First-principles data

## Pt₂B (Fddd, orthorhombic)
r2SCAN results
EFG tensor eigenvalue V_zz for B: -0.28 ×10²¹ V/m²
EFG asymmetry parameter η at the B site: 0.45
magnitude of the B quadrupole coupling constant: 0.272 MHz
highest B NQR frequency: 0.141 MHz

## SrRu₂As₂ (I4/mmm, tetragonal)
r2SCAN results
Bader partial charge averaged over Sr sites: 1.45 e
Bader partial charge averaged over Ru sites: -0.25 e
Bader partial charge averaged over As sites: -0.47 e

## Hf₃Ir₂Si₃ (Cmcm, orthorhombic)
r2SCAN results
CIELAB lightness: 73
CIELAB a*: 2
b*: 0.00
chroma C*: 2

## LiBrO₄·H₂O (C2/c, monoclinic)
HSE06 results
calculated smallest direct gap: 5.67 eV
calculated band gap in the presence of spin-orbit coupling: 5.67 eV

## TiN (Pm-3m)
PBEsol results
volume: 11 Å³ per atom
lab value: TiN (Fm-3m): volume = 9.49 Å³/atom (diffraction)

## Cu₂Ni₃Se₈ (C2/m, monoclinic)
r2SCAN results
total magnetic moment per atom: 0.0 μ_B/atom

## K₃ScOs₂O₉ (P3̄m1, trigonal)
HSE06 results
maximum absolute local magnetic moment on Os (atomic-sphere integration): 0.64 Bohr magnetons

## LaZnC (C2/m)
r2SCAN results
magnetic polarization J: 0.042 T
Fermi-level spin polarization: -9 %

## CuPdAs (F4̄3m, cubic)
r2SCAN results
frequency of the lowest Γ-point optical mode (negative values denote imaginary frequencies): 125.5 cm-1

## YPd₂Ag (P4/mmm, tetragonal)
r2SCAN results
ε″ (interband, 0.5 eV): 22
ε″ (interband, 0.75 eV): 30
ε″ (interband, 1 eV): 34
ε″ (interband, 1.25 eV): 35
ε″ (interband, 1.5 eV): 32
ε″ (interband, 2 eV): 23

## rhombohedral chromium(III) chloride (R3̄, rhombohedral)
r2SCAN+U+rVV10 and HSE06 results
frequency of the most intense IR-active phonon: 316 cm-1
I_IR of the strongest band: 541 km/mol
sum of IR intensities: 662 km/mol
maximum polar-mode LO frequency ω_LO: 394 cm-1

## Hf4Ti3In2PbB6N2 (P3m1)
r2SCAN results
remark: the magnetic order is undecided
site magnetic moment (max.): 0.07 Bohr magnetons
magnetic polarization J: 0.01 T
absolute value of the spin polarization at E_F: 3 %
E(lowest non-FM order) − E(FM): 0.0 meV per magnetic atom

## Ba₂GeTe₅ (Cm, monoclinic), for T = 300 K
r2SCAN+rVV10 results
κ_ph: 0.39 W/(m K)
isotopically pure lattice thermal conductivity: 0.39 W/(m K)
κ_ph with boundary scattering for 100 nm grains: 0.35 W/(m K)
thermal diffusivity α (lattice only): 0.36 mm²/s
volumetric heat capacity at constant volume: 1.07 MJ/(m³ K)
heat-capacity-weighted anharmonic linewidth-to-frequency ratio in percent: 6.8

## CoNiCu3Al5 (P4mm)
r2SCAN results
density of states N(E) averaged over approximately E_F ± 0.2 eV: 0.186 states/eV per atom
spin polarization ratio near the Fermi energy: 11.89 %
polycrystalline shear modulus in the Voigt-Reuss-Hill approximation: 76.79 GPa
E_Hill: 197.2 GPa
elastic stiffness constant C11: 212.3 GPa
elastic stiffness constant C12: 122.0 GPa

## α-Al2O3 (R-3c), C on Al's site next to Ga on Al's site
HSE06 results
remark: C_Al–Ga_Al(-5) can rearrange into a lower defect; C_Al–Ga_Al(-5) has rearranged away from the named sites; the host may rearrange around C_Al–Ga_Al(-5); some electrons of C_Al–Ga_Al(-5) may be the host's own; C_Al–Ga_Al(-5) may not be converged; the host may rearrange around C_Al(-3); some electrons of Ga_Al(-2) may be the host's own
binding energy for (C_Al–Ga_Al)⁻⁵ formed from C_Al⁻³ + Ga_Al⁻² (isolated defects minus complex): 1.59 eV

## Cmce Ga(001) on Pm-3m ZrRh3(110)
r2SCAN+rVV10 results
work of separation: 4.38 J m⁻²
minimum distance across the interface d_min: 2.41 angstrom
contact potential difference Φ(Ga) − Φ(ZrRh₃): -0.19 eV

## yttrium niobate (P2/c, monoclinic)
r2SCAN results
slope of E_g versus pressure: 5.7 meV/GPa
calculated ∂E_g/∂(ln V): -0.90 eV
calculated hydrostatic deformation potential of the lowest direct gap (dE/d ln V): -1.17 eV
bulk modulus: 158 GPa

## BiGaSe₃ (Ama2, orthorhombic), negative charge carriers (e⁻)
HSE06 with spin–orbit coupling results
Seebeck coefficient S at T = 900 K and doping concentration 1e+18 cm⁻³: -610 μV/K
Seebeck coefficient S at T = 900 K and doping concentration 1e+19 cm⁻³: -415 μV/K
Seebeck coefficient S at T = 900 K and doping concentration 1e+20 cm⁻³: -237 μV/K
Seebeck coefficient S at T = 900 K and doping concentration 1e+21 cm⁻³: -98 μV/K

## melt-quenched amorphous Hf₂₀.₂Sc₅.₈Zr₅.₁Si₃.₁O₆₅.₇
r2SCAN+rVV10 results
remark: a learned potential made the glass
high-frequency relative permittivity (ε_∞): 4.20
static dielectric constant ε_0: 19.3

## Y₂AlVO₆ (P2₁/c, monoclinic)
r2SCAN+U shifted to the HSE06 gap results
direct-transition absorption onset at α = 1 × 10⁴ cm⁻¹: 3.12 eV
calculated onset–gap separation (E_onset − E_gap): 0.05 eV
direct-transition absorption onset at α = 10 × 10⁴ cm⁻¹: 5.39 eV
direct optical absorption coefficient α at λ = 589 nm: 0.00 per μm
maximum theoretical PV efficiency for a 0.5-micrometer-thick absorber (direct absorption only): 1.5 %

## Ag2ZnSnS4 (I-42m), -0.5% biaxial strain in the (110) plane
r2SCAN results
frequency of the lowest Γ-point optical mode (negative values denote imaginary frequencies): 43.56 cm-1

## Tb₂SnS₅ (Pbam, orthorhombic)
r2SCAN results
remark: 4f levels left out
calculated smallest direct gap: 0.51 eV
calculated band gap in the presence of spin-orbit coupling: 0.46 eV
calculated minimum vertical band gap in the presence of SOC: 0.50 eV

## Cs3KAg2P2 (Pm)
rMGGAC results
CBM effective mass: 0.49 m_0

## L12 Zr₃In (110) surface
r2SCAN results
surface energy σ: 1.9 J m⁻²